Simulation summary

With r²SCAN, we obtain for Na2Se in Pnma a volumetric mass density of 2.90 g/cm3, an energy relative to competing phases of 31 meV per atom and a cohesive energy E_c of 2.80 eV per atom. Experiment gives Na2Se (CaF2 type, Fm-3m) a density of 2.58 g/cm³. Experiment gives Na2Se (Fm-3m) a cohesive energy of 2.72 eV per atom (heats of formation).

With an estimate of Eu²⁺'s light (r2SCAN+U ΔSCF and a learned potential's force constants, scaled to measurement), we obtain for Na3B7O12 in I-43d a predicted 5d → 4f emission energy E_em of Eu²⁺ of 2.51 eV.

Calculations on WGe2Ru in Fm-3m with PET-OMAD-S (machine-learned potential) (remark: without LO-TO splitting) yield a highest Γ-point phonon frequency of 208 cm-1.

Calculations on NiO in Fm-3m with r²SCAN yield a volume of 9 Å3/atom. In the lab, it shows a volume of 9.08 Å³/atom (diffraction).

With r²SCAN, we obtain for ordered Fe3Ge0.5Si0.5 in Fm-3m a total magnetic moment per atom of 1.9 μ_B/atom.

Calculations on PdAlSi in F-43m with GGA-PBEsol yield a volume of 16 Å3/atom.

Calculations on Eu2O2I in I4/mmm with r²SCAN yield a formation energy of -2.9 eV per atom.

Calculations on cubic CdTe (biaxial ε_∥ = +0.5%, (001) plane) with PET-OMat-S+D3(BJ) (machine-learned potential) yield a strain energy of 0.113 meV per atom and an average in-plane stress (σ_xx + σ_yy)/2 (tensile > 0) of 0.116 GPa.

Calculations on LuScAuGa in F-43m with DFT-LDA yield an average DOS within approximately ±0.2 eV of the Fermi level of 0.704 states/eV per atom and an average Fermi velocity of 3.743 10⁵ m/s.

With r2SCAN+rVV10, we obtain for PdF4 in Fdd2 a total magnetic moment per atom of 0.0 μ_B/atom.

Calculations on a 2D slab of α-SnSe in Pnma (thickness of 3 layers) with optB88-vdW (remark: doubtful) yield a cleavage energy E_cl of 0.5 J/m2.

With HSE, we obtain for TeCl2 in P2_1/m a calculated E_gap of 1.5 eV.

With HSE, we obtain for LT-TiPtGe (at 12 gigapascals) a calculated smallest direct gap of 2.801 eV.

With r²SCAN, we obtain for Rb3TbCl6 in R3 a volume of 36 Å3/atom.

With rev-vdW-DF2, we obtain for a 2D slab of Ge2SbAlS5 in P3m1 (1-layer) a cleavage energy E_cl of 0.4 J/m2.

With r²SCAN, we obtain for Co2InTe3 in I-4m2 a volume of 29 Å3/atom.